At the DFT-PBEsol level, DyPo (space group No. 166) (ε$_{biax}$ = +2.4% in the (11$\bar{2}$0) plane) shows a lattice constant c of 11.41 Å, a density of 9.351 g/cm³, a mean distance to the nearest neighbour of 3.188 Å, a shortest distance from Dy to its first shell of neighbours of 3.188 Å, a longest distance from Dy to its first shell of neighbours of 3.251 Å and a strain normal to the (11-20) plane of -1.692 %. According to DFT-PBEsol, PtMn (space group P4/mmm) (+0.75% uniaxial strain along [100]) (remark: doubtful: the run may have ended in a false, metastable or unconverged electronic or spin state) has a lattice constant c of 3.680 Å. Experiment gives unstrained PtMn (P4/mmm) a = 2.726, c = 3.712 Å (diffraction). At the HSE06+D3 level, CO$_2$ phase III shows a lattice constant c of 6.562 Å, a density of 1.606 g/cm³ and a mean distance to the nearest neighbour of 1.162 Å. Experiment gives CO2 (solid, Pa-3) a density of 1.56 g/cm³ (solid).